wurtzite GaN: calculated and measured properties

Highest zone-center phonon (calculated without LO-TO splitting). Calculations give 678 cm⁻¹ with PBEsol, 673.6 cm⁻¹ with PET-OMAD-S (machine-learned potential), 674 cm⁻¹ with PET-OMAD, harmonic, on a structure that the potential relaxed and DFT didn't, 694.2 cm⁻¹ with PBEsol+D3(BJ), 690.9 cm⁻¹ with LAK, 669.2 cm⁻¹ with PET-OMat-S (machine-learned potential), 642.7 cm⁻¹ with revPBE, 672 cm⁻¹ with r2SCAN-L, 667 cm⁻¹ with vdW-DF3-opt2, 654 cm⁻¹ with PBE, 708 cm⁻¹ with HSE06, 690.5 cm⁻¹ with PET-MAD-S 1.6+D3(BJ) (machine-learned potential), 698.8 cm⁻¹ with LDA and 637 cm⁻¹ with BLYP. In the lab it is 692 cm⁻¹ (300 K, inelastic x-ray scattering).

Heat capacity at 300 K. Calculations give 35.64 J/(K mol GaN) with PBEsol, 35.14 J/(K mol GaN) with r2SCAN and 35.98 J/(K mol GaN) with PET-OMAD-S (machine-learned potential). Measurements give 36.8 J/(mol K) (heat capacity, wurtzite, 300 K), 36 J/(mol K) (heat capacity) and 35.4 J/(mol K) (heat capacity, single crystal, 298 K, DSC).

Lattice constant c. Calculations give 5.178 Å with HSE06, 5.184 Å with r2SCAN, 5.168 Å with r2SCANh, 5.143 Å with LDA, 5.28 Å with rVV10, 5.183 Å with SCAN, 5.195 Å with MS2, 5.185 Å with PBEsol, 5.203 Å with revPBE+D3, 5.176 Å with PBE0, 5.244 Å with PBE, 5.208 Å with PBE+D3, 5.166 Å with r2SCAN+D4 and 5.14 Å with HSE06+D3. Measurements give 5.182 Å (hexagonal, 300 K).

Static dielectric constant. Calculations give 10 with LDA, 11.27 with RPBE, 10.79 with PW91, 10.42 with PBEsol, 10.5 with PBE+D3, 9.88 with B3LYP, 10.56 with PBE+D3(BJ)-ATM, 10.9 with PBE, 9.58 with HSE06, 9.75 with r2SCAN+D4, 9.53 with PBE0, 9.894 with r2SCAN, 10.4 with revPBE+D3 and 11.5 with GAM. Measurements give 9.9 (2H) and 8.9 (300 K).

Young's modulus. Calculations give 271 GPa with PBEsol, 287 GPa with r2SCAN, 270 GPa with MS2, 257 GPa with BLYP, 241 GPa with SevenNet-l3i5 (machine-learned potential), 226.5 GPa with SevenNet-0+D3(BJ) (machine-learned potential), 260.1 GPa with PBE, 291 GPa with HSE06, 281.6 GPa with LDA, 293 GPa with PBE0, 265 GPa with vdW-DF-cx, 272 GPa with AM05, 265 GPa with vdW-DF3-opt2 and 253.8 GPa with optB88-vdW. In the lab it is 308 GPa (single crystal), 295 GPa (nanoindentation) and 320 GPa.

Lattice constant a. Calculations give 3.173 Å with r2SCAN+D4, 3.199 Å with r2SCAN-L, 3.19 Å with OFR2, 3.219 Å with PBE, 3.154 Å with LDA, 3.183 Å with PBEsol, 3.201 Å with vdW-DF3-opt2, 3.161 Å with HSE06+D3, 3.185 Å with HSE06, 3.174 Å with r2SCAN+D3, 3.183 Å with r2SCAN, 3.184 Å with PBE0, 3.236 Å with rVV10 and 3.196 Å with PBE+D3. In the lab it is 3.188 Å (wurtzite) and 3.19 Å (wurtzite, 300 K).

Electronic dielectric constant. Calculations give 4.94 with r2SCAN with independent particles and HSE06's gap, on the r2SCAN structure, 5.984 with PBE, 5.853 with PBE+D3(BJ), 5.423 with r2SCAN, 5.09 with HSEsol, 5.37 with r2SCAN with independent particles and r2SCAN's gap, on the r2SCAN structure, 5.686 with LDA, 5.13 with HSE06, on the structure from r2SCAN, 4.87 with r2SCAN0, 6.09 with revPBE, 5.9 with PBEsol, 5.89 with PBE+D3, 5.13 with HSE06 and 5.09 with PBE0. Experiment gives 5.3.

C44. Calculations give 83.61 GPa with MACE-MPA-0 (machine-learned potential), 100 GPa with HSE06+D3, 92.6 GPa with AM05, 91.49 GPa with PBEsol, 101.4 GPa with PET-OMat-S (machine-learned potential), 101 GPa with PBE0, 88.77 GPa with revPBE+D3(BJ), 93.67 GPa with PET-MAD-S 1.6 (machine-learned potential), 83.8 GPa with revTPSS, 100 GPa with HSE06, 82.78 GPa with SevenNet-l3i5 (machine-learned potential), 99.99 GPa with PET-OMat-S+D3(BJ) (machine-learned potential), 98.19 GPa with r2SCAN+D3(BJ) and 97.94 GPa with r2SCAN. Measurements give 105 GPa (298 K), 101 GPa (wurtzite), 103 GPa (wurtzite) and 100.1 GPa (wurtzite, 0 K, through-thickness acoustic resonance).

Electron mobility at 300 K. Calculations give 1617 cm²/(V s) with PBEsol on HSE06 bands with spin–orbit coupling. Measurements give 0.1 m²/(V s), or 1000 cm²/(V s) (wurtzite, 300 K).

C66. Calculations give 106 GPa with PBE, 112 GPa with r2SCAN, 102 GPa with vdW-DF2, 118 GPa with r2SCANh, 104 GPa with revPBE+D3, 108 GPa with PBEsol, 117 GPa with HSE06, 118 GPa with PBE0, 122 GPa with LAK, 108 GPa with MS2, 106 GPa with vdW-DF-cx, 115 GPa with SCAN, 107 GPa with BLYP and 115 GPa with LDA. In the lab it is 123 GPa (give or take 10) and 115.4 GPa (wurtzite, 0 K, antenna-transmission acoustic resonance).